## MgNb2Rh3 [P4/mmm]
HISS results
lowest zone-center optical phonon frequency (negative if imaginary): 85.48 1/cm

## aluminum tetraoxycarbide (Al₄CO₄) [Cmc2₁]
PBEsol+D3(BJ) results
remark: doubtful: it includes the strain energy of another functional's geometry
formation energy from the elements: -2.29 eV per atom
measured: formation enthalpy = -2303 kJ/mol (powder, 298.15 K, vapour pressure measurements)

## ScCuPb [F-43m], on the lattice of ScAuPb
TM results
calculated band gap: 0.00 eV

## V₆WAl₂ [P3̄1m]
r2SCAN meta-GGA results
Fermi-level DOS projected onto V 3d orbitals (per eV per V atom): 1.29
Fermi-level DOS projected onto W 5d orbitals (per eV per W atom): 0.49
Fermi-level DOS projected onto Al 3p orbitals (per eV per Al atom): 0.24

## EuIr₂P₂ [P3₂21]
r2SCAN meta-GGA results
NN Ir–P separation: 2.25 Å
NN Eu–P separation: 3.05 Å

## Ca₂HfZrO₆ [P2₁/c], Li replacing Ca (Li(Ca))
r2SCAN with HSE06 band edges results
zero-phonon energy for electron capture at a centre of charge 0: 4.89 eV
structural relaxation energy after a defect of charge 0 captures an electron: 1.27 eV
mean phonon energy of the q → q − 1 electron-capture transition with q = 0: 50 meV
HR factor S, lower limit (e⁻ capture, charge state 0): 25.3
classical CC-diagram barrier to nonradiative electron trapping by a defect of charge 0: 2.57 eV
luminescence peak if a centre of charge 0 captures an electron radiatively: 3.61 eV

## TaVCo₆ [Pmm2]
OFR2 results
remark: doubtful
calculated band gap: 0.00 eV

## hexagonal TaB₂(101̄1)/orthorhombic As₂SO₆(001)
r2SCAN+rVV10 results
shortest distance across the interface: 2.28 Å
potential step due to the interface dipole: 0.695 eV